First-principles data

Pd9Ni2S in P4/mmm, #123; PBEsol+DMFT; maximum long-time d-shell magnetic moment in the paramagnetic phase: 0.740 μ_B; highest instantaneous on-site magnetic moment of the d electrons: 1.046 μ_B
PdPt5Ge3 in Amm2, #38; PET-OMat-S (machine-learned potential); elastic Debye temperature θ_D: 174.5 K
SrNb2O6 in C2/m; r²SCAN; hull distance: 23 meV atom⁻¹; atomisation energy per atom: 6.63 eV per atom; mass density: 4.63 g/cm³ [measured: SrNb2O6 (monoclinic, P21/c): density 5.11 g/cm³ (298 K)]
Ta4FeRh in P4/mcc, #124; r2SCAN + spin-orbit coupling; magnetocrystalline anisotropy constant: -7.84 MJ/m³; magnetocrystalline anisotropy energy: -4.8 meV per magnetic atom; spin part of the magnetisation: 0.10 T
MgNiIn5 in P4/mmm, #123; r²SCAN; shortest Ni–In distance: 2.70 Å; shortest Mg–In distance: 3.16 Å
TaNb2WTe8 in Imm2, #44; HSE; calculated direct gap E_g^dir: 0.36 eV
NbO (niobium monoxide) in Pm-3m, #221, (110) in-plane biaxial strain of +3%; SOGGA11; lowest zone-center optical phonon frequency (negative if imaginary): 68.81 cm⁻¹
TaWMo4Al2 in R-3m, #166; r²SCAN; N(E) within ~0.4 eV of E_F: 0.915 states/eV per atom
Ba5Bi3F in Pnma, #62; r2SCAN+rVV10; shear modulus G: 17 GPa; elastic modulus: 43 GPa
Nb7Ni6 in R-3m; r²SCAN; maximum phonon wavenumber: 322 cm⁻¹; mean phonon frequency: 181 cm⁻¹; Debye characteristic temperature from the first moment of the phonon spectrum: 348 K; largest phonon band gap: 0 cm⁻¹; zero-point energy: 33.7 meV atom⁻¹; specific heat at constant volume at 298 K: 0.302 J/g·K
Ca2Ir3PdGa4 in P-4m2, #115; r²SCAN; volume-normalised absorption cross-section of a small spherical particle in water over 400–700 nm: 18 μm²/μm³; volume-normalised absorption cross-section of a small spherical particle in water over 700–1350 nm: 4.9 μm²/μm³
ErNi4As2 in P42/mnm; r²SCAN; As quadrupolar coupling constant C_Q (absolute value): 48.6 MHz; position of the highest-frequency peak in the arsenic NQR spectrum: 26.2 MHz
MnCo2Ge in P4/mmm; GGA-PBEsol; elastic stiffness c33: 275.5 GPa; elastic stiffness c44: 143.8 GPa; max. atomic spin moment m_s: 2.967 μ_B; VRH Poisson's ratio: 0.314 [measured: MnCo2Ge (Fm-3m): ordered moment 3.25 μB (for Mn, XMCD)]
Zr2NiPdCu2Al2 in P-4m2; r²SCAN; product of resistivity and electron mean free path along the least favourable axis: 19.1 ×10⁻¹⁶ Ω m²
Mg3Ir4Si in I4/mmm; r²SCAN; volume per atom: 14 A^3/atom
Sn(100) on Al2O3(100) (β-gallia structure); r2SCAN+rVV10 with HSE06 band edges; n-type Schottky barrier height: 2.77 eV